Within EAM (force field), AgAl3 (space group I4/mmm) is found to have a c44 of 31.94 GPa, a VRH Poisson's ratio of 0.374, a longitudinal sound speed in the polycrystalline material of 5.300 km/s, a polycrystalline transverse sound velocity of 2.381 km/s and an elastic-constant Debye temperature T_D of 312.6 K.
Within r²SCAN+D4, TaI3F6 (space group P1) is found to have a net magnetic moment μ of 0.0 μ_B/atom.
Within PBE, Cs4Te (space group Pm-3m) is found to have a crystal density of 2.48 g/cm³, a ΔE vs. competing phases of 89 meV atom⁻¹, a crystal binding energy relative to isolated atoms of 1.59 eV/atom and a D(E_F) of 0.38 per eV per atom.
Within PBE, Pt5In6 (space group P4/mmm) is found to have a K_0 of 116 GPa.
Within r2SCAN, TmRu3B2 (space group P6/mmm) is found to have a volume per atom of 13 Å3/atom. Experimentally, it has a volume of 12.97 Å³/atom (diffraction).
LiInGeTe4 (space group Pc) was studied in r²SCAN+rVV10, where its crystal density equals 5.06 g/cm³, its ΔE vs. competing phases equals 34 meV atom⁻¹ and its crystal binding energy relative to isolated atoms equals 3.03 eV/atom.
Within PET-OMAD-S (machine-learned potential), antiperovskite Ti3InC is found to have an isotropic shear modulus μ (Hill approximation) of 79.05 GPa, a VRH Young's modulus of 201.0 GPa, a c11 of 283.4 GPa, a c12 of 78.38 GPa, a c44 of 66.37 GPa and a VRH Poisson's ratio of 0.272.
Within r²SCAN+D4, anorpiment (As2S3) (space group P-1) is found to have a volume per atom of 25 Å3/atom. Measurements on As2S3 (P-1) find a volume of 24.42 Å³/atom (diffraction).